Formula	Space group	Case	experimental value	Functional	Result
Y3Rh2PdSn3	P-62m	-	-	r2SCAN meta-GGA	shear elastic modulus 44.7 GPa; E-modulus 118 GPa; Poisson ratio (ν) 0.32; crystal density 8.15 g/cm^3; bulk modulus −V(∂P/∂V) 110 GPa; universal elastic anisotropy index 1.6
Ni3Cu	Pmmn	-	-	r2SCAN meta-GGA	net magnetization 0.46 μ_B/atom
Co2Al5	P63/mmc	aluminum 2p core state, reference: aluminium, in space group 225	-	r2SCAN meta-GGA	XPS binding energy referenced to E_F 72.36 eV; chemical shift of the core level -0.34 eV; initial-state shift -0.67 eV; screening contribution to ΔE_B 0.33 eV
TiWPtAl3	Amm2	-1% strain applied along the [010] axis	-	DFT (PBEsol)	calculated band gap E_g 0.00 eV
AgSbS	Pnma	(201) surface	-	r2SCAN+rVV10	γ_surf 0.44 J m-2
AlB2-type CrB2	P6/mmm	-	ordered moment 0.5 μB (for Cr, in a cycloidal order, by neutron scattering, on a very thin sample)	r2SCAN meta-GGA	max. atomic moment 1.91 μB; μ_0M 0.00 T; magnitude of the spin polarization at the Fermi level 0.00 %; FM stabilisation energy against the most favourable competing order -28 meV per magnetic atom
Na4CrO5	I4	-	-	r2SCAN meta-GGA	r2SCAN Boltzmann-transport lattice thermal conductivity κ_l along the best-conducting direction at 300 K 3.18 W/m-K
CaEu2V2O8	R-3m	-	-	HSE06 hybrid DFT	calculated minimum direct energy gap 1.66 eV